compound, symmetry, system, method, remark, result, experiment
Y3CuO6, P-1, -, r2SCAN meta-GGA, -, bulk modulus B_0 151 GPa, -
SrInF6, Fm-3m, on the lattice of CaInF6, HSE06 hybrid DFT, "doubtful: the cells may be in different spin or electronic states, so their differences needn't come from the stated change", DOS within ~0.2 eV of E_F 0.692 states/eV per atom, -
MgPt2Si2, P4/nmm, -, r2SCAN meta-GGA, -, ρ 9.66 g cm⁻³; energy relative to competing phases 112 meV per atom; cohesion energy 5.14 eV/atom; density of states at the Fermi level 0.36 per eV per atom, -
yttrium chromium telluride Y₆CrTe₂, "P-62m, No. 189", -, r2SCAN meta-GGA, -, modulus of rigidity (G) 32 GPa; Young's modulus E 81 GPa, -
calcium oxide CaO₂, "Immm, No. 71", at 10 GPa, GGA-PBEsol, -, computed lowest direct band-gap energy E_dir 2.457 eV, -
potassium plutonium sulfide KPu₄S₈, "C2/m, No. 12", -, r2SCAN+rVV10, -, magnetic moment per atom 1.31 μB/atom, -
F-43m AlP(110) on P41212 SiO2(100), -, -, r2SCAN+rVV10, -, shortest interatomic distance across the interface 1.67 Å, -
Sc2GeTe4, C2/m, -, AFQMC on cohesion (against r2SCAN), -, cohesive energy correction ΔE_coh from AFQMC -0.01 eV/atom, -
wolframite-type MgWO4, P2/c, on the r2SCAN structure, HSE06 hybrid DFT, -, computed energy gap 4.86 eV, "band gap 4.06 eV (wolframite, monoclinic)"
ReAu₁₁Bi₆Sb₁₂Te₆(10-11) slab, "P3, No. 143", -, r2SCAN meta-GGA, -, E_surf 0.39 J m⁻², -
CuNiInF6, P-31c, at 300 K, r2SCAN+U, -, a-axis κ_ph within one 100 nm crystallite 1.3 W m⁻¹ K⁻¹; lattice thermal conductivity along the b axis within a single 100 nm grain 1.3 W m⁻¹ K⁻¹; κ_L along c in a single 100 nm grain 0.84 W m⁻¹ K⁻¹, -
Cu3N, P6322, -, DFT-LDA, -, heat of formation 0.28 eV/atom, Cu3N (Pm-3m): formation enthalpy 17.8 kcal/mol (298 K)